Formula  Space group  System  Method  Remark  Result  measured
rhombohedral InSe(0001)/α-GaGeTe(0001)  -  -  r²SCAN+rVV10  -  interfacial work of separation 0.26 J m-2; closest atomic contact across the interface 4.00 Å; interface dipole (ID) 0.13 eV  -
TlMgTeI  P3m1  -  r²SCAN+rVV10  -  energy above hull (E_hull) 55 meV per atom; cohesive energy Ec 2.85 eV atom⁻¹; volumetric mass density 5.41 g/cm3; formation energy with SOC -0.777 eV atom⁻¹  -
AlSiTe  R-3m  holes  r²SCAN with spin–orbit coupling  The undoped crystal's own electrons and holes change the coefficient by 10 μV/K or more up to 10¹⁸ per cm³ at 900 K, and the second set's often at heavier doping and lower temperature too. Those values hang on the gap, and on giving electrons and holes the same relaxation time. r2SCAN usually makes a gap too narrow. HSE06 gives these bands a gap of 1.44 eV  S at carrier concentration 1e+18 cm⁻³ and T = 300 K 407 μV/K; S at carrier concentration 1e+19 cm⁻³ and T = 300 K 216 μV/K; S at carrier concentration 1e+20 cm⁻³ and T = 300 K 72 μV/K  -
La3Cu3Sb4  No. 220  -  r²SCAN's bands fitted to HSE06's (with spin-orbit coupling)  -  band gap used in the calculation (HSE06 with spin-orbit coupling) 0.40 eV  -
cotunnite-type europium(II) chloride  -  Li_i^0 center, 24-atom simulation cell  DD-r²SCANH  -  calculated max. energy gap near EF 2.198 eV; calculated energy gap between occupied and unoccupied states 1.049 eV; total magnetic moment per cell 57 μ_B; highest spin moment of any atom 7.039 μ_B  -
TaIrCuGa  No. 216  -  r2SCAN  -  energy above hull (E_hull) 78 meV per atom; cohesive energy Ec 5.84 eV atom⁻¹; volumetric mass density 14.43 g/cm3; formation energy with SOC -0.383 eV atom⁻¹  -
Ba3ZnIn  No. 63  -  r²SCAN+rVV10  -  N(EF) 0.62 per eV per atom  -
La2Hf2O5Te2  No. 139  -  r²SCAN and r²SCAN+rVV10  -  clamped-ion dielectric permittivity ε(∞) 6.12; ionic dielectric constant ε_ion 9.65; n 2.47; double refraction 0.213; R (below Eg) 0.180; high-frequency polarizability α∞ 33.7 Å³ per formula unit  -
Fr2RhO3  No. 63  -  r²SCAN+rVV10  -  maximum spin moment within an atomic sphere 0.42 μ_B  -
amorphous Co75B20W5  -  -  r2SCAN  a learned potential made the glass  specific mass 9.23 g/cm3  -
In2GaAl2N5  R3m  -  SevenNet-0 (machine-learned potential)  -  VRH shear modulus G 75.07 GPa; E_VRH 195.1 GPa; single-crystal elastic constant C11 279.2 GPa; single-crystal elastic constant C12 108.3 GPa; single-crystal elastic constant C13 88.57 GPa; single-crystal elastic constant C33 332.9 GPa  -
orthorhombic Sm2TiO5  -  at a temperature of 300 K  r2SCAN  -  size of cubic forces relative to harmonic forces in per cent for classical thermal motion 14; percentage share of four-phonon interactions in the scattering of heat-conducting phonons 4; coherence contribution to lattice thermal conductivity in percent 7  -
4H SiC(10-10)/orthorhombic Cs2P3(001) stack  -  -  r²SCAN+rVV10 with HSE06 band edges  -  hole barrier from SiC into Cs2P3 -1.74 eV; electron barrier from Cs2P3 into SiC 0.01 eV  -
LiTlMoCl6  No. 5  -  r²SCAN+U+rVV10  -  electron DOS effective mass 2.0 m_e; effective conduction band density of states (300 K) 7.1e+19 cm^-3; energy of the next same-spin conduction band above the lowest conduction band 2.13 eV; energy separation to the opposite-spin conduction band minimum 1.30 eV; hole effective mass mp* 1.4 m_e; mh* (DOS) 1.6 m_e  -
SrIrPd2Al4  No. 166  -  r2SCAN  -  position of the reflectivity dip 420 nm; reflectivity at the dip 32 %  -
Y6IrBi2  No. 189  -  r²SCAN+rVV10  -  Y 4d electron count per atom (filled states) 2.0; occupied Y 4d band center relative to the Fermi level -1.91 eV; Ir 5d electron count per atom (filled states) 8.0; occupied Ir 5d band center relative to the Fermi level -2.72 eV; Bi 6s electron count per atom (filled states) 1.6; occupied Bi 6s band center relative to the Fermi level -11.44 eV  -
LiTlNpSe3  No. 63  -  r²SCAN+rVV10  -  volume 26.4 A^3/atom  -
MgZrRhGa  No. 216  -  r2SCAN  -  σ_abs/V for a small spherical nanoparticle in water at λ = 400–700 nm 14 μm²/μm³; σ_abs/V for a small spherical nanoparticle in water at λ = 700–1350 nm 5.4 μm²/μm³  -
NaSb  P21/c  -  vdW-DF2  -  volume 32.2 A^3/atom  volume = 29.80 Å³/atom (diffraction)
Li2CaMnI6  No. 146  -  r²SCAN+U+rVV10  -  in-plane (ab) electron effective mass 2.4 m_e; electron effective mass along [001] 6.3 m_e  -
TiMn3Ir2Al2  P-4m2  -  PBEsol  doubtful  unit-cell parameter a 4.170 Å; lattice constant c 5.903 Å  -
matlockite-type praseodymium oxychloride  -  at a temperature of 300 K  r2SCAN  -  phonon thermal conductivity 5.9 W/m-K; phonon thermal conductivity of the isotopically pure crystal 5.9 W/m-K; κph with boundary scattering for 100 nm grains 4.6 W/m-K; phonon thermal diffusivity 3.1 mm²/s; volumetric specific heat at constant volume 1.90 MJ/(m³ K); heat-capacity-weighted mean anharmonic linewidth relative to frequency (%) 2.0  -
cubic TaIr3(100)/cubic PtP2(100)  -  -  r²SCAN+rVV10  -  closest atomic contact across the interface 2.23 Å; interface dipole (ID) -0.399 eV  -
Mg6Cu2AuBi3  No. 71  -  HISS  -  calculated VBM–CBM gap 0.00 eV  -
Ti4Nb2Ge3C3  No. 15  -  r2SCAN  -  bulk resistivity times mean free path along the axis where the product is largest 20.3 ×10⁻¹⁶ Ω m²  -
Cd4SeS3  No. 31  Fe_Cd center, site 4b, x/a = 0.24, y/b = 0.66, z/c = 0.98  HSE06  -  transition level ε(+/0) measured from the VBM 0.64 eV; transition level ε(+/0) measured down from the CBM 1.40 eV  -
CuIn3P2S2  No. 115  (0 0 1) surface plane, top layer a half layer of Cu, then S  r2SCAN  -  displacement of surface copper atoms away from the middle of the slab -1.02 Å  -
Nb2CrMn5B2  No. 127  -  r2SCAN  -  principal EFG component Vzz at the Nb site 4.57 ×10²¹ V/m²; ηQ(Nb) 0.81; absolute value of eQV_zz/h at the niobium nucleus 35.4 MHz; highest-frequency Nb NQR line 5.57 MHz; principal EFG component Vzz at the Cr site -0.18 ×10²¹ V/m²; ηQ(Cr) 0.00  -
Y8Ag2Zn  No. 12  -  r2SCAN  -  average Bader volume of Y 22.9 Å^3; average Bader volume of Ag 41.2 Å^3; average Bader volume of Zn 41.4 Å^3  -
NiCu15  No. 187  -  r2SCAN  -  nearest-neighbour spacing d(Cu–Cu) 2.51 Å; shortest Ni–Cu bond length 2.52 Å  -
Zr3Ag2In4  No. 12  -  r2SCAN  -  bulk resistivity times mean free path along the axis where the product is largest 41.4 ×10⁻¹⁶ Ω m²  -
manganese hydrazinium sulfate  No. 2  -  r²SCAN+U+rVV10  -  vibrational free energy at 50 K 195 meV per atom; vibrational free energy at 100 K 194 meV per atom; vibrational free energy at 200 K 188 meV per atom; vibrational free energy at 298 K 178 meV per atom; vibrational free energy at 600 K 124 meV per atom; vibrational free energy at 1000 K 13 meV per atom  -